Crystal; Space group; Theory; Result; measured
NiRhIr2; Pmm2; r²SCAN; "modulus of rigidity (G) 166 GPa; modulus of elasticity 422 GPa; ν 0.27; calculated density 17.1 g/cc; hydrostatic bulk modulus 303 GPa; universal anisotropic index 0.49"; -
Y2NiCu3Ga4; P-4m2, no. 115; r²SCAN; "modulus of rigidity (G) 43.6 GPa; modulus of elasticity 115 GPa; ν 0.32; calculated density 7.07 g/cc; hydrostatic bulk modulus 108 GPa; universal anisotropic index 0.23"; -
Sc5As2; Cmcm, no. 63; GGA-PBEsol; "modulus of rigidity (G) 54 GPa; modulus of elasticity 134 GPa"; -
Zr4InGe7; I-4m2, no. 119; r²SCAN; "modulus of rigidity (G) 75 GPa; modulus of elasticity 185 GPa"; -
Sc5Al3C4; P4/mbm, no. 127; r²SCAN; "modulus of rigidity (G) 89.4 GPa; modulus of elasticity 217 GPa; ν 0.21; calculated density 3.36 g/cc; hydrostatic bulk modulus 125 GPa; universal anisotropic index 0.16"; -
Zr3TiO; Pm-3m, no. 221; r2SCAN+rVV10; "modulus of rigidity (G) 77 GPa; modulus of elasticity 195 GPa"; -
BiAm3O3; C2/m, no. 12; r²SCAN; "modulus of rigidity (G) 33.4 GPa; modulus of elasticity 87.8 GPa; ν 0.32; calculated density 11.3 g/cc; hydrostatic bulk modulus 78.8 GPa; universal anisotropic index 0.26"; -
NaC6; Pmmm, no. 47; r²SCAN; "modulus of rigidity (G) 83 GPa; modulus of elasticity 202 GPa"; -
Ti5MnCo4; P4/mmm, no. 123; r²SCAN; "modulus of rigidity (G) 89.9 GPa; modulus of elasticity 229 GPa; ν 0.27; calculated density 6.66 g/cc; hydrostatic bulk modulus 166 GPa; universal anisotropic index 0.08"; -
Y16Mo15O48Se; P-1; r2SCAN+U; "modulus of rigidity (G) 66 GPa; modulus of elasticity 177 GPa"; -
La3CuGa10; Pmmm; r²SCAN; "modulus of rigidity (G) 54.5 GPa; modulus of elasticity 132 GPa; ν 0.21; calculated density 6.73 g/cc; hydrostatic bulk modulus 76.1 GPa; universal anisotropic index 0.23"; -
CaPdScO4; C2/c, no. 15; r²SCAN; "modulus of rigidity (G) 53.2 GPa; modulus of elasticity 140 GPa; ν 0.31; calculated density 4.80 g/cc; hydrostatic bulk modulus 113 GPa; universal anisotropic index 0.90"; -
Er2Ni2In; Cmmm, no. 65; r²SCAN; "modulus of rigidity (G) 41.4 GPa; modulus of elasticity 107 GPa; ν 0.30; calculated density 9.62 g/cc; hydrostatic bulk modulus 88.3 GPa; universal anisotropic index 0.87"; -
Y2NiAl7; I4_1md, no. 109; r²SCAN; "modulus of rigidity (G) 49.2 GPa; modulus of elasticity 125 GPa; ν 0.27; calculated density 3.79 g/cc; hydrostatic bulk modulus 88.8 GPa; universal anisotropic index 0.26"; -
Ba7Sr4Ca; C2/m; r²SCAN; "modulus of rigidity (G) 6.6 GPa; modulus of elasticity 16.3 GPa; ν 0.23; calculated density 3.08 g/cc; hydrostatic bulk modulus 9.9 GPa; universal anisotropic index 2.7"; -
BaP; P-62m, no. 189; r2SCAN+rVV10; "modulus of rigidity (G) 18.9 GPa; modulus of elasticity 49.2 GPa; ν 0.30; calculated density 4.23 g/cc; hydrostatic bulk modulus 41.1 GPa; universal anisotropic index 0.17"; -
B2 FeSi; -; r²SCAN; "modulus of rigidity (G) 138 GPa; modulus of elasticity 355 GPa; ν 0.28; calculated density 6.87 g/cc; hydrostatic bulk modulus 273 GPa; universal anisotropic index 0.33"; "bulk modulus = 225 GPa (powder, experimental equation of state to 67 GPa); FeSi (P213): shear modulus = 116.5 GPa (ultrasonic interferometry with synchrotron X-rays), Young's modulus = 310 GPa, density = 6.16 g/cm³ (X-ray)"
Rh2Al8Si; C2/m, no. 12; r²SCAN; "modulus of rigidity (G) 69.0 GPa; modulus of elasticity 175 GPa; ν 0.27; calculated density 4.46 g/cc; hydrostatic bulk modulus 124 GPa; universal anisotropic index 0.25"; -
TiSe; P6_3/mmc, no. 194; r²SCAN; "modulus of rigidity (G) 83 GPa; modulus of elasticity 198 GPa"; -
V7Al; R-3m, no. 166; r²SCAN; "modulus of rigidity (G) 52.8 GPa; modulus of elasticity 139 GPa; ν 0.32; calculated density 5.84 g/cc; hydrostatic bulk modulus 125 GPa; universal anisotropic index 0.05"; -
BaIrCuGa2; P4/mmm, no. 123; r²SCAN; "modulus of rigidity (G) 33.1 GPa; modulus of elasticity 87.8 GPa; ν 0.32; calculated density 7.77 g/cc; hydrostatic bulk modulus 81.8 GPa; universal anisotropic index 10"; -
ZrPdZnIn; F-43m, no. 216; r²SCAN; "modulus of rigidity (G) 36.0 GPa; modulus of elasticity 98.7 GPa; ν 0.37; calculated density 8.83 g/cc; hydrostatic bulk modulus 129 GPa; universal anisotropic index 3.5"; -
AgMg2F5; Cmcm, no. 63; r²SCAN; "modulus of rigidity (G) 30 GPa; modulus of elasticity 80 GPa"; -
LaRhPdIn; P-3m1, no. 164; r²SCAN; "modulus of rigidity (G) 28.4 GPa; modulus of elasticity 76.4 GPa; ν 0.34; calculated density 8.90 g/cc; hydrostatic bulk modulus 80.1 GPa; universal anisotropic index 0.26"; -
Ta3Mn3C; P4/mmm, no. 123; r²SCAN; "modulus of rigidity (G) 114 GPa; modulus of elasticity 288 GPa"; -
Sc8CP3S4; R-3m, no. 166; r²SCAN; "modulus of rigidity (G) 77.2 GPa; modulus of elasticity 187 GPa; ν 0.21; calculated density 3.50 g/cc; hydrostatic bulk modulus 108 GPa; universal anisotropic index 0.18"; -
Sr2PtGe3; Pmm2, no. 25; r²SCAN; "modulus of rigidity (G) 33.9 GPa; modulus of elasticity 85.9 GPa; ν 0.27; calculated density 6.58 g/cc; hydrostatic bulk modulus 58.0 GPa; universal anisotropic index 0.57"; -
Sc3Pd2CuAl3; P-62m, no. 189; r²SCAN; "modulus of rigidity (G) 51.8 GPa; modulus of elasticity 135 GPa; ν 0.30; calculated density 5.31 g/cc; hydrostatic bulk modulus 113 GPa; universal anisotropic index 1.0"; -
BaCoOS; Cmcm, no. 63; r²SCAN; "modulus of rigidity (G) 37.6 GPa; modulus of elasticity 95.2 GPa; ν 0.27; calculated density 5.29 g/cc; hydrostatic bulk modulus 67.6 GPa; universal anisotropic index 0.80"; -
Mg3ZnGa3; C2/m, no. 12; GGA-PBEsol; "modulus of rigidity (G) 20 GPa; modulus of elasticity 54 GPa"; -
La2CoRhGe4; Amm2; r²SCAN; "modulus of rigidity (G) 47.6 GPa; modulus of elasticity 123 GPa; ν 0.29; calculated density 7.58 g/cc; hydrostatic bulk modulus 95.8 GPa; universal anisotropic index 0.18"; -
SbTe2Se6; C2/m; r2SCAN+rVV10; "modulus of rigidity (G) 14 GPa; modulus of elasticity 37 GPa"; -